Simulation summary

PbTiGeO5 (C2/c, monoclinic), pressurized to 4 GPa
functional: r2SCAN meta-GGA
volume: 12.7 Å³ per atom

La4Bi2SbN2 (C2/m, monoclinic)
functional: r2SCAN+rVV10
volume: 28.8 Å³ per atom

Mn-Fe-Sn compound MnFe2Sn3 (Cmmm, orthorhombic)
functional: r2SCAN meta-GGA
volume: 18.7 Å³ per atom

yttrium cobalt titanium oxide (Y2CoTiO6) (R-3, rhombohedral)
functional: PET-OMat-S (machine-learned potential)
volume: 11.9 Å³ per atom

AgAuScInO4 (P21/m)
functional: HSE06 hybrid DFT
volume: 14.3 Å³ per atom

KCaBi (P4/nmm)
functional: r2SCAN meta-GGA
volume: 40.9 Å³ per atom

cesium beryllium arsenide (CsBe4As3) (P4/mmm, tetragonal)
functional: HSE06 hybrid DFT
volume: 18.7 Å³ per atom

Pb2As2S3Po2 (P-3m1, trigonal)
functional: rev-vdW-DF2
volume: 26.7 Å³ per atom

thorium silicide (Th3Si2) (P4/mbm, tetragonal)
functional: vdW-DF2
volume: 27.8 Å³ per atom
experiment: volume 25.50 Å³/atom (diffraction)

RbNaTeCl6 (P312, trigonal), uniaxially strained by -1.2% along [1-100]
functional: r2SCAN+D3(BJ)
volume: 32.2 Å³ per atom

scandium cobalt carbide (ScCoC2) (Amm2, orthorhombic)
functional: DFT (PBEsol)
volume: 10.2 Å³ per atom

Hf7AlC2N2 (Pmm2, orthorhombic), biaxially strained by +1.5% in the (001) plane
functional: r2SCAN meta-GGA
volume: 15.5 Å³ per atom

Hf-Nb-In compound HfNb3In2 (P1, triclinic), biaxially strained by -2% in the (001) plane
functional: r2SCAN meta-GGA
volume: 19.2 Å³ per atom

Cs2Rb3AgCl6 (C2/m)
functional: r2SCAN+rVV10
volume: 35.2 Å³ per atom

ordered Sc0.2Ga0.8N (Pmn21, orthorhombic)
functional: r2SCAN meta-GGA
volume: 11.5 Å³ per atom

Sc2SiSe4 (Fd-3m, cubic)
functional: r2SCAN+rVV10
volume: 24.4 Å³ per atom

cobalt indium phosphide (Co3In2P4) (P21/c, monoclinic)
functional: r2SCAN+rVV10
volume: 15.1 Å³ per atom

ordered WGe0.5Si0.5 (Fm-3m, cubic)
functional: DFT (PBEsol)
volume: 14.5 Å³ per atom

Nb2Cr2C3 (Cmcm)
functional: r2SCAN meta-GGA
volume: 10.8 Å³ per atom

Mg2C3 (Pnnm)
functional: r2SCAN meta-GGA
volume: 12.5 Å³ per atom

Cu2CdTe3O8Cl2 (P2/c, monoclinic)
functional: r2SCAN+U+rVV10
volume: 16.4 Å³ per atom

KHgSnBr5 (C2/c)
functional: r2SCAN+rVV10
volume: 35.7 Å³ per atom

ordered Mg0.25Zn0.75Se (Pm, monoclinic)
functional: r2SCAN meta-GGA
volume: 23.6 Å³ per atom

terbium aluminum silicide (TbAl2Si2) (P-3m1, trigonal)
functional: r2SCAN meta-GGA
volume: 20.0 Å³ per atom
experiment: volume 20.00 Å³/atom (diffraction)

titanium oxide (Ti4O5) (I4/m, tetragonal), biaxially strained by -1% in the (001) plane
functional: SevenNet-0 (machine-learned potential)
volume: 10.1 Å³ per atom

Y-Ni compound YNi2 (Fd-3m, cubic)
functional: r2SCAN meta-GGA
volume: 15.1 Å³ per atom
experiment: volume 15.26 Å³/atom (diffraction)

rubidium sodium chromium hydride (Rb2NaCrH6) (Fm-3m, cubic)
functional: r2SCAN meta-GGA
volume: 14.6 Å³ per atom

LiNdCu2O4 (P4/mmm)
functional: r2SCAN meta-GGA
volume: 12.4 Å³ per atom

Cs2CdGeTe4 (I-42m, tetragonal)
functional: r2SCAN meta-GGA
volume: 39.6 Å³ per atom

Ta-Ru-Zn compound Ta4Ru5Zn (P4/mmm, tetragonal)
functional: r2SCAN meta-GGA
volume: 15.3 Å³ per atom

platinum silicide (PtSi4) (Ccce, orthorhombic)
functional: DFT-LDA
volume: 15.0 Å³ per atom

GeF4 (I-43m), at 1 GPa
functional: CHGNet 0.3.0+D3(BJ) (machine-learned potential)
volume: 14.8 Å³ per atom
experiment: GeF4 (I-43m) at ambient pressure: volume 16.50 Å³/atom (diffraction)